First-principles data

| Crystal | Symmetry | System | lab value | Theory | Computed energy band gap [eV] |
|---|---|---|---|---|---|
| beta-BiKSe₂ | - | on the r2SCAN+rVV10 structure | band gap = 1.09 eV (powder, diffuse reflectance) | HLE17 | 1.7 |
| AuAc₃O₆ | P2/m | - | - | HSE06 | 3.3 |